DFT results

Q: What does DFT-r2SCAN give for Ta2ZnGa2Al3 (space group P-4m2)?
A: The compression modulus is 141 GPa.

Task: estimate the WC result for ScAuGe (space group #186) (at 2.5 GPa).
Answer: atomic volume 17.9 Å³ per atom
In the lab, ScAuGe (P63mc) at ambient pressure shows a volume of 18.34 Å³/atom (diffraction).

Q: What does SevenNet-0 (machine-learned potential) give for rhombohedral YOF (space group R-3m) (remark: without LO-TO splitting)?
A: The highest phonon wavenumber at q = 0 (without LO–TO splitting) is 453 1/cm.

Q: What does DFT-PBE give for gamma-MoC (space group P-6m2)?
A: The atomic volume is 10.4 Å³ per atom.

Q: What does DFT-PBE give for Na (space group Fm-3m)?
A: The D(E) averaged from about 0.2 eV below to about 0.2 eV above E_F is 0.458 states/eV per atom, the ⟨v_F⟩ is 10.65 10⁵ m/s, the direction-averaged ω_p is 6.047 eV, the orientation-averaged ρλ product is 13.94 10⁻¹⁶ Ω m² and the energy relative to the body-centred cubic (bcc) structure is -3.97 meV atom⁻¹.
As measured, Na (Im-3m) has a plasma energy of 5.91 eV (from optical plasma edge, core polarisation neglected).

Q: What does r2SCAN+rVV10 give for NbTeI (space group #160)?
A: The theoretical Kane energy at the minimum direct band gap is 2.04 eV.

Task: estimate the PBEsol+DMFT at 600 K with a fixed double counting, paramagnetic result for Mn2AuZn (space group Fm-3m) (double counting: fixed, kelvin: 600).
Answer: charge gap of the paramagnetic DMFT solution 0.0 eV, maximum single-axis long-lived local moment of the paramagnetic phase from DMFT 3.6 Bohr magnetons and largest instantaneous local magnetic moment along one axis from DMFT 3.75 Bohr magnetons

Task: estimate the r2SCAN+rVV10 result for BeCO3·H2O (space group #1).
Answer: net magnetization 0.00 μB/atom

Task: estimate the DFT-r2SCAN result for CoPd (space group #221).
Answer: crystal density 10.04 g/cm3, energy above the convex hull of competing phases 91 meV atom⁻¹, atomisation energy per atom 4.34 eV atom⁻¹ and total DOS at the Fermi energy 0.66 per eV per atom

Q: What does mBJ give for LiI (space group Fm-3m) (-0.75% biaxial strain in the (001) plane)?
A: The hole effective mass (harmonic mean over directions) is 0.779 m_e.

Task: estimate the DFT-r2SCAN result for TlMnTe2 (space group #160).
Answer: maximum on-site magnetic moment 4.16 Bohr magnetons, saturation magnetic polarisation J_s 0.40 T, magnitude of the spin polarization at the Fermi level 87 % and energetic preference for ferromagnetism over the lowest-lying alternative ordering 62 meV per magnetic atom

Task: estimate the DFT-PBEsol result for TiSi2C3 (space group #119).
Answer: atomic volume 11.2 Å³ per atom

Q: What does DFT-r2SCAN give for NaAlTe2 (space group #33)?
A: The net magnetization is 0.00 μB/atom.

Q: What does DFT-PBE give for germanium oxide (space group #9) (remark: doubtful: it includes the strain energy of another functional's geometry)?
A: The enthalpy of formation is -1.53 eV atom⁻¹.
Measurements on GeO2 (hexagonal, P3121) find a formation enthalpy of -132.58 kcal/mol (298 K, fluorine bomb calorimetry).

Task: estimate the r2SCAN+U result for FeTi3O8 (space group Cmmm).
Answer: maximum on-site magnetic moment 3.38 Bohr magnetons, saturation magnetic polarisation J_s 0.00 T and energetic preference for ferromagnetism over the lowest-lying alternative ordering -24.7 meV per magnetic atom

Q: What does DFT-r2SCAN give for Li2SiF6 (space group R3)?
A: The theoretical min. direct gap is 9.59 eV.

Q: What does DFT-r2SCAN give for LaRuB4 (space group #65)?
A: The net magnetization is 0.00 μB/atom.

Task: estimate the DFT-r2SCAN result for K2In2V2O7 (space group #1).
Answer: maximum site-projected spin moment 1.850 Bohr magnetons

Task: estimate the DFT-HSE06 result for Li4NF (space group #125).
Answer: enthalpy of formation -1.24 eV atom⁻¹

Task: estimate the DFT-r2SCAN result for BaCdGe (space group #194).
Answer: hyperbolic bandwidth 0.00 eV, chroma C* 9, L* 73, CIELAB red–green component 5, CIELAB yellow-blue coordinate b* 8 and α_sol (flat surface) 53 %

Task: estimate the DFT-PBEsol result for rocksalt calcium sulphide (at 2 GPa).
Answer: Poisson's ratio ν_H in the Hill approximation 0.235, longitudinal sound speed in the polycrystalline material 6.854 km/s, isotropic aggregate V_S 4.032 km/s and Debye temperature (elastic) 477.3 K

Task: estimate the DFT-r2SCAN result for elpasolite Rb2KGaF6 (space group #225).
Answer: centre of gravity of the occupied Rb p-orbital PDOS -7.02 eV and E_min(F p band) − E_max(Rb p band) 4.22 eV

Task: estimate the r2SCAN+U result for CoSnF6 (space group #148).
Answer: crystal density 4.52 g/cm3 and energy above the convex hull of competing phases -73 meV atom⁻¹

Task: estimate the r2SCAN+U result for Li2FeAlO4 (space group #20).
Answer: energetic preference for ferromagnetism over the lowest-lying alternative ordering -5 meV per magnetic atom